First-principles data

Calculations on triclinic C$_{22}$H$_{32}$CuF$_{2}$N$_{4}$O$_{6}$ in P-1, No. 2 with r2SCAN+rVV10 yield a calculated band gap of 1.78 eV.
Calculations on Ti3ON3 in I-43m with HSE06 hybrid DFT yield a calculated band gap of 0.00 eV.
With HSE06 hybrid DFT, we obtain for orthorhombic Zn$_{2}$BeMgSe$_{4}$ in Ama2, No. 40 a calculated band gap of 3.01 eV.
Calculations on rhombohedral VNaSe$_{2}$ in R-3m, No. 166 with HSE06 hybrid DFT yield a calculated band gap of 0.86 eV.
Calculations on PbHfN2 in P4/nmm (on the lattice of BaHfN2) with MS2 yield a calculated band gap of 0.56 eV.
With HSE06 hybrid DFT, we obtain for cubic Zn$_{4}$P$_{6}$N$_{12}$S in I-43m, No. 217 a calculated band gap of 5.83 eV.
Calculations on hexagonal monocalcium aluminate in P6$_{3}$, No. 173 with GW (G₀W₀@r2SCAN) yield a calculated band gap of 7.35 eV.
With HSE06 hybrid DFT, we obtain for monoclinic Ba$_{3}$O$_{2}$Br in P2$_{1}$/m, No. 11 a calculated band gap of 0.00 eV.
With HSE06 hybrid DFT, we obtain for rhombohedral RhCsGeSe$_{2}$S$_{2}$ in R3, No. 146 a calculated band gap of 2.03 eV.
Calculations on tetragonal ordered Hf$_{0.5}$Zr$_{0.5}$GeO$_{4}$ in P-42m, No. 111 with HSE06 hybrid DFT yield a calculated band gap of 2.86 eV.
With HSE06 hybrid DFT, we obtain for pyrite-type copper diselenide a calculated band gap of 0.00 eV. As measured, it has a band gap of 0 eV (a metal, no gap).
With r2SCAN meta-GGA, we obtain for monoclinic Al$_{4}$N$_{2}$PSb in Pm, No. 6 (+1% uniaxial strain parallel to [001]) a calculated band gap of 0.00 eV.
With HSE06 hybrid DFT, we obtain for trigonal NpInCsBr$_{6}$ in P312, No. 149 a calculated band gap of 1.88 eV.
With HSE06 hybrid DFT, we obtain for hexagonal magnesium telluride in P6$_{3}$/m, No. 176 a calculated band gap of 3.49 eV. When MgTe (phase not stated) is measured, the band gap is 3.49 eV.
Calculations on GaAlO3 in P21/m with HSE06 hybrid DFT yield a calculated band gap of 5.30 eV. As measured, GaAlO3 (alloy, R-3c) has a band gap of 6.45 eV (film, XPS energy-loss onset).
Calculations on the (100) surface plane of monoclinic Ga$_{2}$Pd$_{6}$Sc in C2/m, No. 12 (7.6 Å thin film) with HSE06 hybrid DFT yield a calculated band gap of 0.00 eV.